{"compound": "Cs2CuSnTeSe3", "space_group": "Cm, no. 8", "method": "optB88-vdW", "density of states within about 0.2 eV of the Fermi level [states/eV per atom]": 0.841, "largest spin moment on one atom [μB]": 0.000}
{"compound": "PtCoO2 (0001)/ε-GaSe (0001) interface", "method": "r2SCAN+rVV10", "shortest distance across [Å]": 2.38, "interface dipole [eV]": 0.71}
{"compound": "beta-zirconium nitride bromide", "system": "Al_{Zr} center, under the most favorable growth conditions for the defect", "method": "r2SCAN+rVV10 with HSE06 band edges", "remark": "further charges may be stable", "formation energy with Fermi level in mid gap [eV]": 2.24}
{"compound": "CaZnPH(11-20) slab", "space_group": "R-3m, no. 166", "system": "4.0 Å thin film", "method": "DFT-LDA", "remark": "doubtful: it includes the strain energy of another functional's geometry", "surface energy [J/m²]": 0.9}
{"compound": "CsPuVI6", "space_group": "P312, no. 149", "method": "r2SCAN+U+rVV10", "energy of formation [eV per atom]": -1.2}
{"compound": "P6/mmm VB2(10-11) on Cmc21 Bi2GeO5(110)", "method": "r2SCAN+rVV10", "shortest distance across [Å]": 1.41, "interface dipole [eV]": 1.09}
{"compound": "La3Pt4Zn4", "space_group": "C2/m", "system": "Ga substituting for Zn, 1 in 12", "method": "SevenNet-l3i5 (machine-learned potential)", "substitution energy [eV]": -0.3}
{"compound": "K3Ge(OH)S3·H2O", "space_group": "P-1, no. 2", "system": "O_{S} center, Wyckoff position 2i (0.16, 0.89, 0.74), chemical potentials set by the decomposition products", "method": "r2SCAN with HSE06 band edges", "remark": "further charges may be stable", "formation energy with Fermi level at valence band top (charge 0) [eV]": 0.36}
{"compound": "LiVTe2", "space_group": "P63/mmc", "system": "on the lattice of LiNbTe2", "method": "HSE", "lowest optical phonon at the zone centre (negative if imaginary) [cm⁻¹]": 31.68}
{"compound": "Sc8As3PSe4", "space_group": "R-3m", "method": "r²SCAN", "energy of formation [eV per atom]": -1.8}
{"compound": "La2Au2Al", "space_group": "C2/m, no. 12", "method": "r²SCAN", "mean Bader charge (La) [e]": 1.42, "mean Bader charge (Au) [e]": -1.95, "mean Bader charge (Al) [e]": 1.07}
{"compound": "GeIBr2", "space_group": "C2/m, no. 12", "system": "pressurized to 6 GPa", "method": "HSE06+D3", "lowest optical phonon at the zone centre (negative if imaginary) [cm⁻¹]": 35.57}
{"compound": "amorphous Ta74Si26", "method": "r²SCAN", "remark": "a learned potential made the glass", "density [g/cm³]": 13.7}
{"compound": "FrMgAlF6", "space_group": "Imma, no. 74", "method": "r²SCAN", "electron density of states mass [m_e]": 0.44, "effective density of conduction states at 300 K [per cm³]": 7.3e+18, "distance to the next conduction band [eV]": 2.21, "hole mass [m_e]": 17, "hole density of states mass [m_e]": 22, "effective density of valence states at 300 K [per cm³]": 2.6e+21}
{"compound": "Cd7Se6Te", "space_group": "R3m, no. 160", "method": "DFT-LDA", "remark": "doubtful: it includes the strain energy of another functional's geometry", "energy of formation [eV per atom]": -0.5}
{"compound": "La2AuZn5", "space_group": "Cmcm", "method": "r²SCAN", "states at the Fermi level per eV per atom of its element (La 5d)": 1.17, "states at the Fermi level per eV per atom of its element (La 4f)": 0.14, "states at the Fermi level per eV per atom of its element (Au 5d)": 0.070, "states at the Fermi level per eV per atom of its element (Zn 3d)": 0.009}
{"compound": "K2YbMgAs2", "space_group": "P-4m2, no. 115", "method": "r2SCAN+rVV10 shifted to the HSE06 gap", "computed onset above band gap [eV]": 0.27, "onset of direct absorption at 10 per μm [eV]": 1.75, "direct absorption at 589 nm [per μm]": 14, "efficiency of an ideal solar cell 0.5 μm thick by direct absorption [%]": 27.4}
{"compound": "InSbTe3", "space_group": "R3m", "method": "r2SCAN+rVV10", "bulk modulus [GPa]": 30}
{"compound": "CsRbAlF6", "space_group": "P3m1, no. 156", "method": "r²SCAN", "absorption of a small sphere in water (400 to 700 nm) [μm²/μm³]": 3.1, "absorption of a small sphere in water (700 to 1350 nm) [μm²/μm³]": 2.7}
{"compound": "Zr10RhSb5", "space_group": "I422, no. 97", "method": "r²SCAN", "width of hyperbolic range [eV]": 0.00, "mean interband ε2 from 800 to 2500 nm": 45}
{"compound": "Y2Rh2Zn(0 1 0) slab", "space_group": "Immm, no. 71", "system": "5.8 Å thin film", "method": "GGA-PBEsol", "surface energy [J/m²]": 1.6}
{"compound": "Y6AuZn5", "space_group": "Cmmm", "method": "r²SCAN", "interband ε2 (3 eV)": 12, "interband ε2 (5 eV)": 4.7}
{"compound": "amorphous Zr79B13Si8", "method": "r²SCAN", "remark": "a learned potential made the glass", "harmonic heat capacity (100 K) [J/(g K)]": 0.202, "harmonic heat capacity (150 K) [J/(g K)]": 0.250, "harmonic heat capacity (200 K) [J/(g K)]": 0.276, "harmonic heat capacity (250 K) [J/(g K)]": 0.292, "harmonic heat capacity (300 K) [J/(g K)]": 0.302, "harmonic heat capacity (400 K) [J/(g K)]": 0.313}
{"compound": "fluorite-type PtSn2", "space_group": "Fm-3m, no. 225", "system": "spin-orbit: if heavy", "method": "the bands' velocities (r2SCAN, with PBEsol's spin-orbit correction)", "plasma energy in r2SCAN [eV]": 5.41}
{"compound": "a-Ge0.25Se0.7S0.05", "method": "r2SCAN+rVV10", "remark": "a learned potential made the glass", "density [g/cm³]": 3.96}
{"compound": "Ta", "space_group": "Im-3m", "system": "no spin", "method": "r²SCAN", "volume [Å³ per atom]": 18, "expt.": "Ta (Im-3m): volume 18.06 Å³/atom (diffraction)"}
{"compound": "NiNb3(PO4)6", "space_group": "P1", "method": "r2SCAN+U", "magnetisation [T]": 0.025}
{"compound": "chalcopyrite ZnGeSb2(2 1 1) slab", "method": "r²SCAN", "surface energy [J/m²]": 0.6}
{"compound": "pyrite ferrous disulfide", "method": "r2SCAN+D4", "bulk modulus [GPa]": 161, "expt.": "bulk modulus 147.4 GPa (pyrite, adiabatic)"}
{"compound": "YMgCuIn", "space_group": "F-43m, no. 216", "method": "r²SCAN", "electrons per atom (filled shells, In 5p)": 2.9, "band centre from the Fermi level (filled shells, In 5p) [eV]": -2.38}
{"compound": "LaAgSi2", "space_group": "Cmcm, no. 63", "method": "r²SCAN", "density of states within about 0.2 eV of the Fermi level [states/eV per atom]": 0.271}
{"compound": "Y3PtO", "space_group": "Cmcm", "method": "r²SCAN", "nearest neighbours (Y–O) [Å]": 2.46, "nearest neighbours (Y–Pt) [Å]": 2.88}